First-principles data

Within r²SCAN, Ca3Y4F18 [I-43m] is found to have a volume of 12.4 Å³ per atom. MgPd2Cu2 [C2/m] was studied in r²SCAN, where its volume equals 13.9 Å³ per atom. LaPd₂Au₃ [P6/mmm] was studied in r²SCAN, where its volume equals 19.9 Å³ per atom. Within WC, Pt2Ge [P63/mmc] is found to have a volume of 15.4 Å³ per atom. Rh [Pm-3m] was studied in r²SCAN, where its volume equals 15.8 Å³ per atom. Measurements on Rh (Fm-3m) find a volume of 13.75 Å³/atom (diffraction). SrAu₃Zn₂ [Cmcm] was studied in r²SCAN, where its volume equals 20.9 Å³ per atom. C₁₄H₄S₁₂ [P-1] (at 6 GPa) was studied in r²SCAN+rVV10, where its volume equals 12.2 Å³ per atom. In experiments on C14H4S12 (P-1) at ambient pressure, the volume is 15.67 Å³/atom (292 K, diffraction). SrV₂O₆ [C2/m] (at 6 GPa) was studied in PBEsol, where its volume equals 12.1 Å³ per atom. Measurements on SrV2O6 (Pnma) at ambient pressure find a volume of 12.49 Å³/atom (diffraction). RbCsCaH₄ [I4mm] was studied in PBEsol, where its volume equals 21.5 Å³ per atom. Y3RhO [Cmcm] was studied in r²SCAN, where its volume equals 20.3 Å³ per atom. Within PET-OMat-S (machine-learned potential), In3Ga3NPSb4 [Pmm2] is found to have a volume of 27.5 Å³ per atom. Li2CeO3 [Cmmm] was studied in r²SCAN, where its volume equals 12.6 Å³ per atom.